Calculated properties

## GaIr<sub>2</sub>Zn (Fm-3m)
vdW-DF-cx results
formation energy from the elements: -0.37 eV/atom

## LuCuW2O8 (P2/c)
r2SCAN results
formation energy from the elements: -2.45 eV/atom

## Fe<sub>4</sub>Hf<sub>3</sub>Ta (P4/mmm)
WC results
formation energy from the elements: -0.31 eV/atom

## lithium peroxide (Fm-3m)
PBEsol+D3(BJ) results
remark: doubtful: it includes the strain energy of another functional's geometry
formation energy from the elements: -0.98 eV/atom
experiment: Li2O2 (P63/mmc): formation enthalpy -636 kJ/mol (298 K)

## AgLiO (F-43m)
PBEsol results
formation energy from the elements: -0.68 eV/atom

## Ca<sub>3</sub>O<sub>4</sub>Ti (R-3m)
r²SCAN+U results
formation energy from the elements: -3.09 eV/atom

## cesium cobaltinitrite (Fm-3)
r²SCAN+U results
formation energy from the elements: -0.88 eV/atom

## Ni<sub>2</sub>Sc<sub>2</sub>Ti (Immm)
r2SCAN results
formation energy from the elements: -0.31 eV/atom

## Rb2LaCeS4 (P2/m)
r²SCAN+rVV10 results
formation energy from the elements: -2.16 eV/atom

## K2CeBiSe4 (P2/m)
r²SCAN+rVV10 results
formation energy from the elements: -1.48 eV/atom

## C40 vanadium disilicide (P6<sub>4</sub>22)
rVV10 results
formation energy from the elements: -0.34 eV/atom
experiment: formation enthalpy -112.4 kJ/mol (powder, high-temperature calorimetry)

## Sr5Cr2N7 (P-1)
r2SCAN results
formation energy from the elements: -1.09 eV/atom